DFT results

We ran r2SCAN+rVV10 on FrRbAt2 [No. 166] and found that its volume is 57 Å^3/atom.
We ran r2SCAN meta-GGA on TiVRhAl intermetallic [No. 216] and found that its 11 component of the elastic stiffness tensor in Voigt notation is 288 GPa, its 12 component of the elastic stiffness tensor in Voigt notation is 115 GPa and its 44 component of the elastic stiffness tensor in Voigt notation is 124 GPa.
We ran r2SCAN meta-GGA on LaYMg6 intermetallic [No. 166] and found that its bulk resistivity times mean free path along the axis where the product is largest is 20.2 ×10⁻¹⁶ Ω m².
We ran r2SCAN+rVV10 on In5BrCl4 [No. 87] and found that its computed minimum direct band gap is 1.34 eV.
We ran DFT (PBEsol) on TaCuCo4 intermetallic [No. 216] and found that its lowest zone-center optical phonon frequency (negative if imaginary) is 113.7 cm^-1.
We ran r2SCAN shifted to the HSE06 gap on thallium magnesium neptunium oxide (Tl2MgNp3O12) [No. 12] and found that its refractive index n at 9° from [100] (λ = 589 nm) is 2.08, its index of refraction at 589 nm almost perpendicular to the ab-plane is 2.20 and its refractive index n along [010] at λ = 589 nm is 2.21.
When Ca3Co(SeO3)4 [I41/a] is calculated with r2SCAN+U, the energy above the ground-state hull is 0.0 meV/atom and the density is 3.51 g/cm³.
We ran r2SCAN meta-GGA on Lu5Ge4 [Cmce] and found that its volume is 22 Å^3/atom.
We ran HSE06 hybrid DFT on K6NaGeVO8 [No. 2] and found that its ΔHf is -1.9 eV per atom.
We ran r2SCAN + spin-orbit coupling on titanium palladium silicide (TiPdSi) [No. 62] (remark: The undoped crystal's own electrons and holes change the coefficient by 10 μV/K or more up to 10²¹ per cm³ at 300 K, up to 10²¹ at 600 K and up to 10²¹ at 900 K, and the second set's often at heavier doping and lower temperature too. Those values hang on the overlap, and on giving electrons and holes the same relaxation time. HSE06 gives these bands no gap) and found that its intrinsic Saa(300 K) is 63 μV K⁻¹, its intrinsic Saa(600 K) is 51 μV K⁻¹, its intrinsic Saa(900 K) is 32 μV K⁻¹, its intrinsic b-axis thermopower at 300 K is 10 μV K⁻¹, its intrinsic b-axis thermopower at 600 K is 2 μV K⁻¹ and its intrinsic b-axis thermopower at 900 K is 10 μV K⁻¹.
When bismuth tantalum oxide (BiTaO4) [No. 30] is calculated with HISS, the computed largest Eg near the Fermi energy is 5.059 eV and the computed HOMO-LUMO gap is 5.059 eV. When BiTaO4 (P-1) is measured, the band gap is 3.06 eV (powder, UV-vis diffuse reflectance).
When nickel palladium telluride (Ni2Pd6Te) [No. 12] is calculated with r2SCAN meta-GGA, the volume is 15 Å^3/atom.
We ran r2SCAN meta-GGA on Sc3Ni2Rh [P4/mmm] and found that its bulk resistivity times mean free path along the axis where the product is largest is 11.9 ×10⁻¹⁶ Ω m².
When negative charge carriers (e⁻) in LaYO2Se [No. 11] is calculated with r2SCAN + spin-orbit coupling, the thermopower at 300 K for a doping level of 1e+18 cm⁻³ is -544 μV K⁻¹, the thermopower at 300 K for a doping level of 1e+19 cm⁻³ is -348 μV K⁻¹, the thermopower at 300 K for a doping level of 1e+20 cm⁻³ is -166 μV K⁻¹ and the thermopower at 300 K for a doping level of 1e+21 cm⁻³ is -57 μV K⁻¹.
When iron tantalum oxide (FeTa2O6) [No. 3] is calculated with r2SCAN+U, the Ta–O nearest-neighbor distance is 1.85 Å and the Fe–O nearest-neighbor distance is 2.00 Å.
We ran r2SCAN+rVV10 on yttrium indium selenide (YInSe2) [No. 160] and found that its rms displacement of Y along c at 298 K is 0.140 Å, its u_rms of Y perpendicular to c at 298 K is 0.088 Å, its rms displacement of In along c at 298 K is 0.287 Å, its u_rms of In perpendicular to c at 298 K is 0.181 Å, its rms displacement of Se along c at 298 K is 0.113 Å and its u_rms of Se perpendicular to c at 298 K is 0.104 Å.
When Ga2NP [No. 31] is calculated with HISS, the computed direct gap Eg,dir is 0.789 eV.
When CoNi3Ga4 [I4/mmm] is calculated with r2SCAN meta-GGA, the free-carrier plasma frequency is 5.35 eV, the RMS Fermi velocity is 6.52 ×10⁵ m/s, the figure of merit ρ0λ is 11.9 ×10⁻¹⁶ Ω m², the minimum unscreened plasma frequency is 3.81 eV, the maximum plasma frequency is 5.97 eV and the ρλ product along the best axis is 9.56 ×10⁻¹⁶ Ω m².
We ran r2SCAN meta-GGA on Zr2NbPt [Ama2] and found that its CIE L* is 86, its color coordinate a* is -1, its CIELAB yellow-blue coordinate b* is 3 and its C*ab is 4.
When thallium silver titanium telluride (TlAg3TiTe4) [No. 215] is calculated with r2SCAN shifted to the HSE06 gap + spin-orbit coupling, the long-wavelength refractive index is 2.85, the electronic contribution to the dielectric constant is 8.11, the refractive index n (λ = 589 nm) is 3.63, the threshold energy for direct absorption of 1 per micrometer is 2.08 eV, the computed offset of the absorption onset above the band gap is 0.38 eV and the threshold energy for direct absorption of 10 per micrometer is 2.32 eV.
When neutral antisite In on the Sn sublattice in Mg9InSn2 intermetallic [No. 123] (24-atom cell, from the pure elements) is calculated with optB86b-vdW (remark: doubtful: it includes the strain energy of another functional's geometry), the defect formation enthalpy ΔHf is 0.3 eV.
When potassium beryllium fluoride (K2BeF4) [No. 62] is calculated with r2SCAN shifted to the HSE06 gap, the threshold energy for direct absorption of 1 per micrometer is 9.80 eV, the computed offset of the absorption onset above the band gap is 0.36 eV, the threshold energy for direct absorption of 10 per micrometer is 10.39 eV, the direct-transition absorption coefficient α(589 nm) is 0.00 per μm and the ideal solar cell efficiency for a 0.5 μm thick absorber with direct absorption only is 0.0 %.
When VHf2SSe5 [Cm] (on the lattice of VPt2SSe5) is calculated with HSE06+D3(BJ), the computed VBM–CBM gap is 0.0 eV.
We ran r2SCAN meta-GGA on MgRuCuZn intermetallic [No. 47] and found that its bulk modulus K is 137 GPa.